Computed values

## Ag1 Cu1 F6 Li1 (#15)
r2SCAN results
formation energy: -1.91 eV per atom

## Bi1 O4 Sc1 (#15)
PET-OMat-S (machine-learned potential) results
bulk modulus: 108 GPa

## zinc-blende BN, pair made of beryllium at the boron position and a missing nitrogen atom (BeB–VN)
PBE0 results
remark: Be_B–v_N(-2) has rearranged away from the named sites; v_N can rearrange into a lower defect
binding energy (positive if they attract) (Be_B(-1) + v_N(-1) → Be_B–v_N(-2)): 0.14 eV

## zinc-blende BP (F-43m)
PBE+D3 results
isotropic shear modulus: 168 GPa
isotropic Young's modulus: 380 GPa
isotropic Poisson's ratio: 0.128
elastic constant C11: 351 GPa
elastic constant C12: 79.7 GPa
elastic constant C13: 79.7 GPa
lab value: shear modulus = 136 GPa, Young's modulus = 324 GPa, Poisson's ratio = 0.19, C11 = 354 GPa (single crystal, picosecond interferometry at room temperature), C12 = 83 GPa (single crystal, picosecond interferometry at room temperature)

## Ir3 La4 Ni1 (#25)
r2SCAN results
elastic constant (C11): 121 GPa
elastic constant (C12): 70.6 GPa
elastic constant (C13): 58.1 GPa
elastic constant (C22): 106 GPa
elastic constant (C23): 71.0 GPa
elastic constant (C33): 97.1 GPa

## PtAuGa2 (C2/m)
r2SCAN results
plasma frequency: 7.62 eV
rms Fermi velocity: 10.8 ×10⁵ m/s
resistivity times mean free path: 9.55 ×10⁻¹⁶ Ω m²
lowest plasma frequency: 5.22 eV
highest plasma frequency: 8.62 eV
resistivity times mean free path along best axis: 7.56 ×10⁻¹⁶ Ω m²

## RbCaPSe4 (P21/m)
r2SCAN+rVV10 shifted to the HSE06 gap results
refractive index at 589 nm (at 37° from c): 2.27
refractive index at 589 nm (along b): 2.38
refractive index at 589 nm (at 19° from a): 2.40

## monolayer BiOI on Tl(0001)
r2SCAN+rVV10 with HSE06 band edges results
remark: this method failed a lab check: a barrier's change between two contacts, against spectra
hole barrier: 2.62 eV

## Ba1 Nb1 O8 P2 (#12), +2.25% [100] uniaxial strain, lateral dimensions fixed
r2SCAN results
energy relative to the unstrained cell: 1.601 meV/atom
uniaxial stress, positive in tension: 1.605 GPa

## ilmenite-type MgGeO₃, -1% uniaxial deformation along [0001]
r2SCAN+D3(BJ) results
calculated band gap: 4.97 eV
lab value: unstrained MgGeO3 (Pbca): optical gap = 5.68 eV (polycrystal, 295 K, diffuse reflectance)

## ordered Mg₀.₂₅Hg₀.₇₅Se (#7), +2% uniaxial deformation along [001]
HSE06 results
calculated smallest direct gap: 0.559 eV

## Cr2 H4 K2 Mg1 O10 (#2), tantalum at the chromium position (TaCr), 1/6 substitution
PBEsol results
remark: doubtful: the cell isn't fully relaxed
net spin moment of the cell: 1 μB
largest spin moment on one atom: 0.275 μB

## P42/mnm MoO2(001) on Fm-3m GeTe(100), fit 2
r2SCAN+rVV10 results
remark: this method failed a lab check: work of separation
work of separation: 0.858 J/m²

## Nb1 Pd7 (#12)
r2SCAN results
bulk modulus: 197 GPa

## Ga1 La3 O6 (#36), chromium at the gallium position (CrGa), at the allowed chemical potentials that minimize its formation energy
r2SCAN with HSE06 band edges results
formation energy with Fermi level at valence band top (charge -3): 15.46 eV

## Co1 Ni2 Pd1 (#123), (110) facet, 3.6 Å thin film
HSE12s results
remark: doubtful: the cells may be in different spin or electronic states, so their differences needn't come from the stated change
density of states within about 0.2 eV of the Fermi level: 0.222 states/eV per atom
spin polarisation near the Fermi level: -5.11 %
largest spin moment on one atom: 2.480 μB

## Ag2MoBr6 (R-3)
rev-vdW-DF2 results
formation energy: -0.64 eV per atom

## Fe1 In1 O1 (#123)
r2SCAN+rVV10 results
electrons per atom (filled shells, Fe 3d): 6.2
band centre from the Fermi level (filled shells, Fe 3d): -4.05 eV
electrons per atom (filled shells, In 5s): 1.2
band centre from the Fermi level (filled shells, In 5s): -5.49 eV
electrons per atom (filled shells, In 5p): 1.8
band centre from the Fermi level (filled shells, In 5p): -3.29 eV

## La1 Rh2 Sn1 (#166)
r2SCAN results
field gradient Vzz (La): -15.8 ×10²¹ V/m²
field gradient's asymmetry (La): 0.00
quadrupole coupling size (La): 78.7 MHz
highest NQR line (La): 16.9 MHz
field gradient Vzz (Rh): 8.58 ×10²¹ V/m²
field gradient's asymmetry (Rh): 0.00

## In₀.₃₁₂₅Ga₀.₆₈₇₅As–In₀.₅Ga₀.₅P heterointerface on AlP₀.₆₂₅Sb₀.₃₇₅(001)
HSE06 + spin-orbit coupling results
hole barrier from the first layer into the second: 0.482 eV
calculated first layer's gap: 0.834 eV
calculated second layer's gap: 1.788 eV

## BaCaAsH (P63mc)
r2SCAN+rVV10 results
mean Bader charge (Ba): 1.36 e
mean Bader charge (Ca): 1.41 e
mean Bader charge (As): -2.00 e
mean Bader charge (H): -0.77 e

## Pd1 Y2 (#139)
r2SCAN results
unscreened plasma energy of free electrons: 4.15 eV
least unscreened plasma energy over polarisations: 3.89 eV
lowest plasmon: 11.30 eV
plasmonic quality −ε1/ε2 at 633 nm: 0.30
sunlight absorbed by an opaque piece: 45 %
daylight through a 10 nm film: 34 %

## Ba2 Cu1 Pt3 Sn4 (#115)
r2SCAN results
colour CIELAB (L*): 82
colour CIELAB (a*): -3
colour CIELAB (b*): 16
colour CIELAB (C*): 17

## MgZn2O3 (Immm)
r2SCAN results
energy above hull: 65 meV/atom
cohesive energy: 4.21 eV/atom
density: 5.87 g/cm³

## B4P3Sb (P3m1)
SCAN results
remark: doubtful: it includes the strain energy of another functional's geometry
formation energy: -0.13 eV per atom

## In1 Sb1 Se1 (#6)
HSE06 + spin-orbit coupling results
undoped conductivity over relaxation time (900 K): 0.0016 ×10¹⁸ per Ω m s

## Pd1 Rh1 Te1 (#62)
r2SCAN results
shear modulus: 33.3 GPa
Young's modulus: 92.7 GPa
Poisson ratio: 0.39
density: 10.2 g/cm³
hydrostatic bulk modulus: 139 GPa
universal anisotropy index: 0.62

## Ir2 Si2 Tb1 (#139)
r2SCAN results
states at the Fermi level: 0.36 per eV per atom

## Pd2 Sr2 Zn3 (#12)
r2SCAN results
width of hyperbolic range: 0.00 eV
mean interband ε2 from 800 to 2500 nm: 41

## Co2 Cu1 O4 (#141)
r2SCAN results
calculated band gap: 0.28 eV
lab value: Co2 Cu1 O4 (spinel, Fd-3m): optical gap = 1.38 eV (powder, direct transition, 32 nm crystallites, diffuse reflectance)

## Br2 Cu1 (#205)
PET-OMat-S (machine-learned potential) results
volume: 22.2 Å³ per atom
lab value: Br2 Cu1 (C2/m): volume = 25.58 Å³/atom (293 K, diffraction)

## TiP2 (Pnma), holes
r2SCAN + spin-orbit coupling results
remark: The undoped crystal's own electrons and holes change the coefficient by 10 μV/K or more up to 10²¹ per cm³ at 300 K, up to 10²¹ at 600 K and up to 10²¹ at 900 K, and the second set's often at heavier doping and lower temperature too. Those values, of which some even have their sign reversed, hang on the overlap, and on giving electrons and holes the same relaxation time. r2SCAN can close a real gap
Seebeck coefficient at 300 K (doping 1e+18 per cm³): -5 μV/K
Seebeck coefficient at 300 K (doping 1e+19 per cm³): -5 μV/K